GaP in P42/mnm
functional: PET-OMAD-S (machine-learned potential)
transverse sound velocity v_t of the polycrystalline aggregate: 2.969 km s⁻¹
θ_D from elastic constants: 356.7 K
measured: GaP (F-43m): transverse speed of sound 3.75 km/s, Debye temperature 446 K (300 K)

Cs4Ca2Cl4I3Br in Amm2
functional: PET-OMAD-S (machine-learned potential)
transverse sound velocity v_t of the polycrystalline aggregate: 1.360 km s⁻¹
θ_D from elastic constants: 133.9 K

hafnium aluminum indium phosphide (Hf6AlInP2) in Amm2
functional: MACE-MPA-0 (machine-learned potential)
transverse sound velocity v_t of the polycrystalline aggregate: 2.003 km s⁻¹
θ_D from elastic constants: 245.8 K

rhenium nickel boride (ReNiB2) in Amm2
functional: GGA-PBEsol
transverse sound velocity v_t of the polycrystalline aggregate: 3.296 km s⁻¹
θ_D from elastic constants: 528.9 K

KRbTiF4Cl2 in Cm
functional: SevenNet-0+D3(BJ) (machine-learned potential)
transverse sound velocity v_t of the polycrystalline aggregate: 1.759 km s⁻¹
θ_D from elastic constants: 215.3 K

Ta-Nb-V compound TaNb3V in Cm
functional: PET-MAD-S 1.6 (machine-learned potential)
transverse sound velocity v_t of the polycrystalline aggregate: 1.550 km s⁻¹
θ_D from elastic constants: 202.2 K

YInSe2S in Cc
functional: SevenNet-0 (machine-learned potential)
transverse sound velocity v_t of the polycrystalline aggregate: 1.546 km s⁻¹
θ_D from elastic constants: 173.4 K

magnesium phosphide (MgP2) in Pna21
functional: r2SCAN meta-GGA
transverse sound velocity v_t of the polycrystalline aggregate: 3.482 km s⁻¹
θ_D from elastic constants: 408.1 K

Nb-Mo compound Nb3Mo in Immm
functional: GGA-PBEsol
transverse sound velocity v_t of the polycrystalline aggregate: 2.278 km s⁻¹
θ_D from elastic constants: 298.9 K
measured: Nb3Mo (alloy, Im-3m): Debye temperature 305 K (calorimetric, low-temperature specific heat)

MgCd3SeTeS2 in Amm2
functional: MACE-MPA-0 (machine-learned potential)
transverse sound velocity v_t of the polycrystalline aggregate: 1.802 km s⁻¹
θ_D from elastic constants: 196.1 K

HfZrGe2O8 in I-4m2
functional: MACE-MPA-0 (machine-learned potential)
transverse sound velocity v_t of the polycrystalline aggregate: 3.506 km s⁻¹
θ_D from elastic constants: 510.4 K

Cu2ZnTiS2Se2 in Ama2
functional: PET-OMat-S (machine-learned potential)
transverse sound velocity v_t of the polycrystalline aggregate: 1.934 km s⁻¹
θ_D from elastic constants: 236.0 K